Simulation summary

Crystal; Space group; Method; Volume per atom [Å³/atom]; expt.
copper (Cu); Fm-3m; DFT-PBE; 12.0; volume 11.81 Å³/atom (diffraction)
RaBaCu4As4; P4/nmm; DFT-r2SCAN; 21.4; -
vanadium metal (V); Im-3m; EAM (force field); 13.9; volume 13.85 Å³/atom (diffraction)
Ba2SrV2O8; R3m; DFT-r2SCAN; 15.2; -
K4HgP2; R-3m; r2SCAN+rVV10; 35.0; volume 35.78 Å³/atom (diffraction)
CrB-type tantalum monoboride; -; DFT-r2SCAN; 11.2; volume 11.21 Å³/atom (diffraction)
HfNiH3; Cmcm; DFT-r2SCAN; 7.6; -
mercury difluoride (HgF2); Fm-3m; r2SCAN+rVV10; 14.2; volume 14.17 Å³/atom (diffraction)